First-principles data

tetragonal GdCdAsO (P4/nmm, tetragonal) was studied in DFT (r2SCAN), where its largest spin moment on one atom equals 6.753 μB.

Ba3SrCl8 (I4/mmm) was studied in r²SCAN+rVV10, where its field gradient Vzz (Sr) equals 0.011 ×10²¹ V/m², its field gradient's asymmetry (Sr) equals 0.00, its quadrupole coupling size (Sr) equals 0.083 MHz, its highest NQR line (Sr) equals 0.014 MHz, its field gradient Vzz (Cl) equals 0.91 ×10²¹ V/m² and its field gradient's asymmetry (Cl) equals 0.17.

orthorhombic iron antimonate (FeSbO4) (Cmmm, orthorhombic) (absolute temperature 300 K) was studied in r²SCAN+U, where its median speed (heat carriers along the worst direction) equals 2.7 km/s and its median lifetime (heat carriers along the worst direction) equals 14 ps.

orthorhombic MgPtZn (Amm2, orthorhombic) was studied in DFT (r2SCAN), where its interband ε2 (0.5 eV) equals 78, its interband ε2 (0.75 eV) equals 43, its interband ε2 (1 eV) equals 28, its interband ε2 (1.25 eV) equals 32, its interband ε2 (1.5 eV) equals 25 and its interband ε2 (2 eV) equals 15.

Valence-band holes in orthorhombic Ba2PdF6 (Cmce, orthorhombic) was studied in r²SCAN + SOC (remark: The holes are so heavy that they may hop rather than move in bands, which the calculation assumes), where its Seebeck coefficient at 300 K (doping 1e+18 per cm³) equals 808 μV/K, its Seebeck coefficient at 300 K (doping 1e+19 per cm³) equals 609 μV/K, its Seebeck coefficient at 300 K (doping 1e+20 per cm³) equals 410 μV/K and its Seebeck coefficient at 300 K (doping 1e+21 per cm³) equals 206 μV/K.

Within r²SCAN + SOC, monoclinic tricalcium phosphate (Ca3(PO4)2) (P21/c, monoclinic) is found to have a valence spin splitting of 0.00 meV, a valence spin splitting coefficient α of 0.00 eV Å, a conduction spin splitting of 0.00 meV and a conduction spin splitting coefficient α of 0.00 eV Å.

Within hybrid DFT (HSE06), orthorhombic MgGaBi (Pnma, orthorhombic) is found to have a theoretical band gap with spin-orbit coupling of 0.00 eV.

Within DFT (r2SCAN), langasite-type SNGS (remark: signs depend on the cell's orientation) is found to have an electrons' part of the Pockels coefficient (r11) of 0.35 pm/V and an electrons' part of the Pockels coefficient (r41) of 0.00 pm/V.

tetragonal gadolinium pyrogermanate (Gd2Ge2O7) (P41212, tetragonal) was studied in DFT (r2SCAN), where its mean on site force constant (Gd) equals 231 N/m, its mean on site force constant (Ge) equals 569 N/m and its mean on site force constant (O) equals 242 N/m.

trigonal ScGaAl2N4 (P3m1, trigonal) (at a pressure of 3 GPa) was studied in Hartree-Fock, where its theoretical smallest direct gap equals 11.72 eV.

a film of Y3Tl on zirconia was studied in r²SCAN with HSE06 band edges (remark: a learned potential made the glass; doubtful), where its hole barrier equals 4.325 eV.

Within DFT (r2SCAN), Ag4PaF10 (I4/m) is found to have an electrons per atom (filled shells, F 2p) of 5.5 and a band centre from the Fermi level (filled shells, F 2p) of -4.22 eV.

orthorhombic Dy4O4Se3 (Amm2, orthorhombic) was studied in hybrid DFT (HSE06) (remark: 4f levels left out), where its theoretical band gap equals 2.00 eV. As measured, Dy4O4Se3 (Cmcm) has a band gap of 1.32 eV (powder, diffuse reflectance).

Within PET-OMat-S (machine-learned potential), tetragonal LiCd2GaS4 (I-42m, tetragonal) is found to have a bulk modulus of 47 GPa.

monoclinic La3AsNS (P21/m, monoclinic) was studied in r²SCAN+rVV10, where its interband ε2 (0.5 eV) equals 6.5, its interband ε2 (0.75 eV) equals 9.8, its interband ε2 (1 eV) equals 5.1, its interband ε2 (1.25 eV) equals 3.6, its interband ε2 (1.5 eV) equals 3.6 and its interband ε2 (2 eV) equals 3.8.

Within r²SCAN+rVV10, rhombohedral MnTa4S10 (R3m, rhombohedral) is found to have a net moment of 0.14 μB per atom.